Simulation summary

According to r2SCAN+U, tetragonal chromium titanium tantalum oxide (CrTiTaO6) (#102) has a shear modulus of elasticity of 114 GPa, an E of 295 GPa, a Poisson's ratio σ of 0.29, a density ρ of 6.48 g/cm^3, a bulk modulus under hydrostatic loading of 233 GPa and a universal anisotropic index of 1.5.
At the r2SCAN+rVV10 level, orthorhombic scandium aluminum selenide (ScAlSe3) (#62) (at 300 K) shows a median phonon group velocity (heat-carrying modes, minimum-κ direction) of 1.6 km/s and a median phonon scattering time for heat-carrying modes in the direction of poorest heat conduction of 80 ps.
According to r2SCAN+rVV10, trigonal magnesium manganese bismuth telluride (Mg10MnBi6Te2) (#156) has a density ρ of 5.55 g/cm^3, a ΔE vs. competing phases of 36 meV/atom and a cohesive energy per atom of 2.61 eV/atom.
According to r²SCAN, B20 FeGe has a ΔHf of 0.1 eV/atom.
At the r2SCAN+D4 level, orthorhombic potassium selenide (K2Se) (#62) shows a mean atomic volume of 34 Å³ per atom. In experiments on K2Se (Fm-3m), the volume is 37.69 Å³/atom (diffraction).
According to r²SCAN, tetragonal Au5GeSb4 (#139) has an interband imaginary permittivity ε″ at 0.5 eV of 73, an interband imaginary permittivity ε″ at 0.75 eV of 34, an interband imaginary permittivity ε″ at 1 eV of 28, an interband imaginary permittivity ε″ at 1.25 eV of 24, an interband imaginary permittivity ε″ at 1.5 eV of 22 and an interband imaginary permittivity ε″ at 2 eV of 19.
At the r²SCAN level, tetragonal FeRh3 intermetallic (#139) shows an elastic constant C11 of 342 GPa, an elastic constant C12 of 206 GPa, an elastic constant C13 of 182 GPa, an elastic constant C33 of 373 GPa, an elastic constant C44 of 163 GPa and an elastic constant C66 of 164 GPa.
At the r²SCAN level, a dilute Mg solute on Pd's site in Pd4S (P-421c) shows a ΔH_sol at saturation of 0.69 eV and a solute relaxation volume of 2.4 Å³ per solute atom.
According to r²SCAN, triclinic BaAl2GeS6 (#1) has a maximum e33 over all directions of 0.66 C/m2, a largest longitudinal piezoelectric charge coefficient of 16.7 pC/N, a largest shear piezoelectric strain coefficient of 31.7 pC/N, a magnitude of dh of 5.8 pC/N, a piezoelectric voltage constant g33 maximized over crystal orientation of 145 mV m/N and a maximum piezoelectric coupling k² for the thickness mode of 5.0 %.
At the r2SCAN with HSE06 band edges level, O on N's site in La3BO3N2 (Pnma) (site 4c at 0.23 0.25 0.53) (remark: further charges may be stable) shows a trap level Et − Ev (+/0) of 2.13 eV and a trap depth Ec − Et (+/0) of 0.02 eV.
According to r²SCAN, orthorhombic FeNi2Pt6 intermetallic (#69) has a worst-axis resistivity scaling figure of merit ρ0 × λ of 10.8 ×10⁻¹⁶ Ω m² and a transport spin polarization Pt of 38 %.
According to r²SCAN, CoMn2Te4 (C2/m) (remark: metallic, and in good metals electrons carry most of the heat) has a K/G of 2.23, a longitudinal sound velocity vL of 3.65 km/s, a shear wave velocity of 1.94 km/s, an average acoustic velocity of 2.16 km/s, a Debye characteristic temperature of 225 K and a lower limit of lattice thermal conductivity of 0.51 W/m·K.
According to HSE06, Ca2Te3O8 (P-1) has a calculated minimum direct band gap of 4.38 eV, a calculated band gap in the presence of spin-orbit coupling of 4.32 eV and a calculated min. direct gap (incl. SOC) of 4.36 eV.
According to PBEsol, monoclinic barium vanadium oxide (Ba3V4O13) (#15) has a ΔHf of -2.8 eV/atom.
At the r2SCAN+rVV10 level, tetragonal AgBi8Cu7O8S8 (#115) shows a magnetic moment of 0.0 μB/atom.
According to r²SCAN, rhombohedral LaPd4CuSn2 intermetallic (#166) has an interband imaginary permittivity ε″ at 0.5 eV of 50, an interband imaginary permittivity ε″ at 0.75 eV of 43, an interband imaginary permittivity ε″ at 1 eV of 37, an interband imaginary permittivity ε″ at 1.25 eV of 24, an interband imaginary permittivity ε″ at 1.5 eV of 12 and an interband imaginary permittivity ε″ at 2 eV of 9.9.